Computed values

Calculations on K2RuNbO6 in Fm-3m with r2SCAN meta-GGA yield a magnetisation of 0.00 T and a lead of parallel spins over the best other order of -163.5 meV per magnetic atom.

Calculations on MoS2 in No. 194 with DFT-LDA yield a calculated band gap of 0.71 eV.

Calculations on chalcopyrite GaLiSe2 with DFT (PBEsol) yield an elastic constant C13 of 34.24 GPa, an elastic constant C33 of 53.07 GPa, an elastic constant C44 of 26.30 GPa, a Poisson's ratio (Hill average) of 0.309, a longitudinal speed of sound in a polycrystal of 3.815 km/s and a transverse speed of sound in a polycrystal of 2.007 km/s.

Calculations on Ag6V2F9 in P3 with r2SCAN+rVV10 yield a largest atomic moment of 1.33 μB, a magnetisation of 0.17 T, a size of the spin polarisation at Fermi level of 80 % and a lead of parallel spins over the best other order of 8 meV per magnetic atom.

Calculations on wurtzite ZnSe in No. 186 with r2SCAN meta-GGA yield a volume of 22.8 Å³/atom. Measurements on it find a volume of 22.39 Å³/atom (diffraction).

Calculations on AuNa2P in No. 63 with DFT (PBE) yield a density of 5.15 g/cm³, an energy above competing phases of -88 meV/atom and a cohesive energy of 2.67 eV/atom.

With HSE06+D3, we obtain for 4H-CdI2 in No. 186 a magnetic moment of 0.00 μB/atom.

With PBEsol+SOC, we obtain for AlB2-type TiB2 in P6/mmm a density of states within about 0.2 eV of the Fermi level of 0.125 states/eV per atom.

Calculations on CrB-type CaSi with DFT (PBE) yield a formation energy of -0.55 eV/atom. Experiment gives it a formation enthalpy of -99.21 kJ/mol (powder, 298 K, Knudsen effusion mass spectrometry and microbalance).

Calculations on h-TiBaO3 with HSE06 hybrid DFT yield a calculated band gap of 3.36 eV. Experiment gives TiBaO3 (P4mm) a band gap of 3.1 eV (powder, diffuse reflectance).

With r2SCAN meta-GGA, we obtain for Ir2RuSi in I4/mcm a magnetic moment of 0.00 μB/atom.

With DFT (PBE), we obtain for Sc3AlN4 in Pmmm a volume of 10.9 Å³/atom.